First-principles data

According to LDA, RuSbTa (F-43m, cubic) (using the ZrRuSb cell parameters) has a lowest zone-center optical phonon frequency (negative if imaginary) of 142.0 1/cm. At the r2SCAN level, Mo2NbTi (Cmmm, orthorhombic) shows a lowest zone-center optical phonon frequency (negative if imaginary) of 81.42 1/cm. According to GFN1-xTB (tight binding), GaInN2 (P3m1, trigonal) (ε_[11-20] = -0.5%, uniaxial) has a lowest zone-center optical phonon frequency (negative if imaginary) of 78.90 1/cm. At the PBEsol level, MoTaW2 (F-43m, cubic) shows a lowest zone-center optical phonon frequency (negative if imaginary) of 172.1 1/cm and an electronic mean free path ℓ at room temperature of 20.39 nm. At the PBEsol level, TiTaIr2 (P4/mmm) shows a lowest zone-center optical phonon frequency (negative if imaginary) of 90.16 1/cm. According to PET-MAD-S 1.6 (machine-learned potential), Mo2NbW (Fm-3m, cubic) has a lowest zone-center optical phonon frequency (negative if imaginary) of 163.6 1/cm. According to MACE-MPA-0 (machine-learned potential), Ga2N4ScY (Cmmm, orthorhombic) has a lowest zone-center optical phonon frequency (negative if imaginary) of -256.6 1/cm. According to PBEsol, 2H-LiNbS2 (P63/mmc, hexagonal) (ε_[0001] = -1%, uniaxial) has a lowest zone-center optical phonon frequency (negative if imaginary) of 64.21 1/cm, an average κ_L at room temperature of 16.10 W m⁻¹ K⁻¹, a κ_ph(300 K) perpendicular to the c axis of 21.83 W m⁻¹ K⁻¹, a phonon thermal conductivity along the c-axis at room temperature of 4.630 W m⁻¹ K⁻¹ and a directionally averaged lattice thermal conductivity at room temperature without isotope scattering of 16.39 W m⁻¹ K⁻¹. According to PBEsol, GeHfNi (F-43m, cubic) (-1.2% equibiaxial strain in (001)) has a lowest zone-center optical phonon frequency (negative if imaginary) of 194.7 1/cm, an average κ_L at room temperature of 20.70 W m⁻¹ K⁻¹, a κ_ph(300 K) perpendicular to the c axis of 21.14 W m⁻¹ K⁻¹, a phonon thermal conductivity along the c-axis at room temperature of 19.83 W m⁻¹ K⁻¹ and a directionally averaged lattice thermal conductivity at room temperature without isotope scattering of 21.53 W m⁻¹ K⁻¹. At the PBE level, AlGaSb2 (P-4m2, tetragonal) (remark: doubtful: the result may have an error that comes from the set-up or the analysis) shows a lowest zone-center optical phonon frequency (negative if imaginary) of -67.49 1/cm. According to MACE-MPA-0 (machine-learned potential), CaGaSiH (P3m1) (+3% biaxial strain in the (0001) plane) has a lowest zone-center optical phonon frequency (negative if imaginary) of 134.7 1/cm. At the PBE level, beta-trigermanium tetranitride (starting from the P63 structure) shows a lowest zone-center optical phonon frequency (negative if imaginary) of 104.5 1/cm, a one-third of the trace of the high-frequency dielectric tensor of 5.201 and a n_∞ (orientational average) of 2.280. In the lab, Ge3N4 (Fd-3m) shows a refractive index of 2.4 (Brillouin scattering combined with laser ultrasonics).